First-principles data

When Sc4Au3In [R-3m, #166] (+1% isotropic strain within the (10-10) plane) is calculated with hybrid DFT (HSE06), the mean atomic volume is 20 Å3/atom.

When Sc2TiMgN [P4/mmm] is calculated with hybrid DFT (HSE06), the mean atomic volume is 17 Å3/atom.

We ran r2SCAN+rVV10 on CsGdS2 [P6_3/mmc, #194] and found that its mean atomic volume is 29 Å3/atom. Measurements on it find a volume of 29.35 Å³/atom (293 K, diffraction).

When ThCo2Sn2 [P4/nmm] is calculated with DFT (r2SCAN), the mean atomic volume is 20 Å3/atom.

When Co3Zn2 [R-3m] is calculated with DFT (r2SCAN), the mean atomic volume is 12 Å3/atom.

We ran DFT (r2SCAN) on La3BiO4 [P4/mmm, #123] and found that its mean atomic volume is 22 Å3/atom.

We ran DFT (r2SCAN) on CaIrIn2 [Pnma, #62] and found that its mean atomic volume is 22 Å3/atom.

When CaY2O4 [Fd-3m, #227] is calculated with DFT (r2SCAN), the mean atomic volume is 16 Å3/atom.

When Er2Co(SO4)2(TeO3)2 [P-1, #2] is calculated with r2SCAN+U, the mean atomic volume is 13 Å3/atom.

We ran PET-MAD-S 1.6 (machine-learned potential) on Ruddlesden–Popper NaLaTiO4 and found that its mean atomic volume is 13 Å3/atom.

We ran DFT (r2SCAN) on Ni3PtSi4 [Pm] and found that its mean atomic volume is 13 Å3/atom.

We ran WC on LaYGa2 [P4/mmm, #123] and found that its mean atomic volume is 24 Å3/atom.

When BaSr2Ti2O7 [I4/mmm, #139] is calculated with DFT (r2SCAN), the mean atomic volume is 13 Å3/atom.

We ran r2SCAN+U on LiV6O13 [C2/m] and found that its mean atomic volume is 11 Å3/atom. As measured, it has a volume of 11.22 Å³/atom (293 K, diffraction).

When In4GaP4As [I-4m2, #119] (at a pressure of 1 GPa) is calculated with DFT (r2SCAN), the mean atomic volume is 25 Å3/atom.

We ran DFT (r2SCAN) on Sr4Au2O [I4/mmm, #139] and found that its mean atomic volume is 29 Å3/atom.